1. CaCeV$_2$O$_8$ (I$\bar{4}$m2, No. 119): DFT-HSE06 theoretical least direct gap 3.24 eV
2. ScNi2Sn (Fm-3m), on the lattice of ScNi2Ga: DFT (LDA) density of states within about 0.2 eV of the Fermi level 0.560 states/eV per atom, mean Fermi velocity 3.881 10⁵ m/s, largest spin moment on one atom 0.000 μB
3. InAuBa₆N₂ (P6̄m2): DFT-r2SCAN net magnetic moment 0.00 μB per atom
4. Sc$_2$O$_2$Se (I$\bar{4}$m2, No. 119): DFT-r2SCAN hole mass (harmonic mean over directions) 1.348 m_e
5. KCu$_2$CrCl$_6$ (R$\bar{3}$, No. 148): DFT-PBE largest atomic moment 2.73 μB, magnetisation 0.00 T, lead of parallel spins over the best other order -1 meV per magnetic atom
6. Li9Cr2F15 (P-3): r2SCAN+U (remark: the magnetic order is undecided) net magnetic moment 0.23 μB per atom
7. Li$_2$CaTiO$_4$ (Pmn2$_1$, No. 31): DFT-r2SCAN net magnetic moment 0.00 μB per atom
8. Rb$_2$SnO$_2$ (P2$_1$2$_1$2$_1$, No. 19): r2SCAN+rVV10 bulk modulus 26 GPa
9. BaCoN (P63/mmc), transition: Néel: r2SCAN linear response, mean field mean-field Néel temperature by linear response 1147 K
10. CsAl$_2$F$_7$ (P6/m, No. 175): r2SCAN+rVV10 net magnetic moment 0.00 μB per atom
11. HfNbC$_2$ (P4/mmm, No. 123): DFT-r2SCAN elastic Debye temperature 651.6 K
12. orthorhombic SiS$_2$, uniaxial [100] strain of +2.4%: MACE-MPA-0+D3(BJ) (machine-learned potential) volume 24.4 Å³ per atom [measured: unstrained SiS2 (Ibam): volume = 24.65 Å³/atom (diffraction)]
13. alpha-GaN, [0001] axis strained by -3%, remaining dimensions unchanged: DFT-PBEsol energy relative to the unstrained cell 13.83 meV/atom
14. Chevrel-phase TlMo$_6$S$_8$: DFT-r2SCAN root-mean-square Fermi velocity 1.50 10⁵ m/s, ratio of the highest to the lowest plasma frequency 1.03
15. Li$_6$NiCl$_8$ (Fm$\bar{3}$m, No. 225): DFT-PBE largest spin moment on one atom 1.500 μB
16. Al$_2$SiCN$_2$ (P6$_3$mc, No. 186): DFT-r2SCAN volume 10.4 Å³ per atom
17. ZrNb$_3$Si$_4$ (Pm, No. 6), pressurized to 2 GPa: DFT-PBE density of states within about 0.2 eV of the Fermi level 0.500 states/eV per atom
18. Na2AlBS4 (C2): DFT-HSE06 theoretical least direct gap 4.86 eV
19. LiF (R3m): r2SCAN, of the electrons alone, at long wavelengths refractive index 1.353, birefringence 0.003 [measured: LiF (Fm-3m): refractive index = 1.39 (visible spectrum)]
20. vacancy-ordered double perovskite Cs$_2$PtI$_6$: revTPSS volume 43.1 Å³ per atom [measured: volume = 40.73 Å³/atom (diffraction)]
21. InB3N4 (P-43m), +1.5% biaxial strain in the (001) plane: PBEsol+D3 hole mass (harmonic mean over directions) 1.037 m_e
22. rock salt ScSe (Fm$\bar{3}$m, No. 225): DFT (LDA) density of states within about 0.2 eV of the Fermi level 0.550 states/eV per atom, mean Fermi velocity 7.113 10⁵ m/s
23. Rb$_2$TeO$_3$ (P$\bar{3}$, No. 147): DFT-HSE06 theoretical band gap 4.77 eV
24. GaBP$_2$ (P3m1, No. 156), biaxially strained by +3% in the (0001) plane: PBEsol+D3 theoretical smallest direct gap 0.670 eV
25. Ti$_2$CN (P4/mmm, No. 123): PET-OMAD-S (machine-learned potential) shear modulus (Hill average) 176.7 GPa, Young's modulus (Hill average) 431.8 GPa, highest zone-centre vibration of the computed cell 635.8 cm⁻¹, energy of mixing from TiC and TiN in the Fm-3m structure -48.02 meV/atom, Poisson's ratio (Hill average) 0.222, longitudinal speed of sound in a polycrystal 9.665 km/s [measured: Ti2CN (alloy, Fm-3m): Young's modulus = 430 GPa (sound velocity), Poisson's ratio = 0.17 (sound velocity)]
26. LuGaSeS (R3m, No. 160): an independent-particle absorption spectrum (r2SCAN, shifted to HSE06's gap) electronic permittivity by independent particles 7.72, long-wave birefringence by independent particles 0.074, long-wave refractive index by independent particles 2.78, spread of the onset of absorption between polarisations 0.23 eV, theoretical height of the onset of absorption above the band gap 1.37 eV
27. Pd$_2$TeCl$_2$ (C2/c, No. 15): DFT-HSE06 theoretical least direct gap 1.26 eV
28. SrCoN (P4$_2$/mmc, No. 131): DFT-r2SCAN density 5.26 g/cm³, energy above competing phases -14 meV/atom, cohesive energy 4.35 eV/atom, states at Fermi level 0.06 per eV per atom
29. CuInSe2, doped with 10^15.7 cm⁻³ Li, grown at 450 °C with anion share 1 and copper share 0.5: VASP (PBEsol with hybrid band edges) log10 of the holes per cm³ 16.21, acceptor level 0.0386 eV, log10 of the compensating charge per cm³ 20.3, supersaturation -0.869 eV
30. SrHf$_2$N$_3$ (P$\bar{3}$m1, No. 164): r2SCAN+rVV10 volume 13.2 Å³ per atom
31. CsCoO2 (C2/c): r2SCAN+U+rVV10 formation energy -1.29 eV per atom
32. YSe$_2$ (P4/nmm, No. 129): r2SCAN+rVV10 net magnetic moment 0.00 μB per atom